rock-salt NaCl in Fm-3m; PBE+SOC; CBM effective mass 0.40 mₑ
trigonal AlPaTiO$_6$ in P312; r²SCAN, of the electrons alone, at long wavelengths; optical index n 2.262; linear birefringence 0.028
monoclinic LiH$_2$N in C2, neutral vacancy on the N sublattice, 32-atom cell, chemical potentials of the pure elements; PBEsol; ΔE$_f$ 3.2 eV
gallium-doped Si–37% Ge alloy grown at 750 °C with a dopant concentration of 10^19.4 cm⁻³; HSE (25% exact exchange in Si, 33% in Ge) defect energies with mass action; base-10 logarithm of the hole concentration per cm³ 19.40; dopant supersaturation -0.178 eV
trigonal Al$_2$NP(11$\bar{2}$0) surface in P3m1, 5.2 Å slab; BLYP; surface ionization potential (IP) 5.0 eV
monoclinic Ba(N$_3$)Cl in P2$_1$/m; r2SCAN; formation energy -1.1 eV atom⁻¹
RbBi2F7 in P-3m1; r2SCAN; density ρ 6.83 g/cc; energy above the lowest-energy combination of other phases 76 meV per atom; E$_{coh}$ per atom 3.79 eV atom⁻¹
tetragonal Ba$_2$Co$_2$O$_5$ in I4/mmm; r2SCAN; V/N 14 A^3/atom
zinc-blende CdS in F$\bar{4}$3m, under 2 GPa pressure; PBE; V/N 25 A^3/atom [measured: CdS (F-43m) at ambient pressure: volume = 24.81 Å³/atom (diffraction)]
hexagonal TaVCN in P$\bar{6}$m2; PBEsol; lowest zone-centre optic mode frequency (negative when imaginary) 221.9 cm^-1
monoclinic WTeS in C2/m, 2D sheet, number of layers: 2; PBE+D3(BJ); cleavage energy E$_{cl}$ 0.6 J/m2
iridarsenite (IrAs$_2$); r2SCAN; CBM effective mass 1.17 mₑ
orthorhombic BaCd$_2$ in Imma; r2SCAN; density ρ 6.30 g/cc; energy above the lowest-energy combination of other phases -43 meV per atom; E$_{coh}$ per atom 1.77 eV atom⁻¹; electronic DOS g(E$_F$) 0.58 per eV per atom
Li4U3Bi4 in P-3m1; PBE; density ρ 9.07 g/cc; energy above the lowest-energy combination of other phases 159 meV per atom; E$_{coh}$ per atom 3.33 eV atom⁻¹; electronic DOS g(E$_F$) 1.64 per eV per atom
orthorhombic Hf$_3$TeSe$_2$S$_3$ in Cmc2$_1$; r²SCAN+rVV10; density ρ 6.58 g/cc; energy above the lowest-energy combination of other phases 16 meV per atom; E$_{coh}$ per atom 5.70 eV atom⁻¹
NiCu2Ag in P4/mmm; PBEsol; V/N 12 A^3/atom
tetragonal GaSbO$_4$ in P$\bar{4}$2$_1$m; HSE06; calculated energy gap 3.0 eV
cubic Zr$_3$HgN in Pm$\bar{3}$m; the learned potential PET-MAD, at its own relaxed structure and not DFT's; equilibrium volume predicted by a machine-learned interatomic potential 18.11 A^3/atom; ML-potential energy of formation for structures optimised with the same potential -0.962 eV atom⁻¹; energy relative to competing phases from a machine-learning potential at its own optimized geometries 27 meV per atom
TiBiSc2O6 in R3; HSE06; largest on-site spin moment 0.515 μB
monoclinic HfSnS$_2$Se$_2$ in Pm, 2D sheet, number of layers: 2; optB88-vdW; cleavage energy E$_{cl}$ 0.4 J/m2
monoclinic CsSi$_3$P$_3$ in P2/m; r²SCAN+rVV10; density ρ 2.78 g/cc; E$_{coh}$ per atom 4.07 eV atom⁻¹
RhRu in P3m1, on the lattice of RhCu; LDA; DOS near E$_F$ (about ±0.2 eV) 0.899 states/eV per atom; mean Fermi speed 5.335 10⁵ m/s
cubic Ag in Fm$\bar{3}$m; PBEsol+SOC; DOS near E$_F$ (about ±0.4 eV) 0.293 states/eV per atom
B20 CoGe in P2$_1$3; r2SCAN; V/N 12 A^3/atom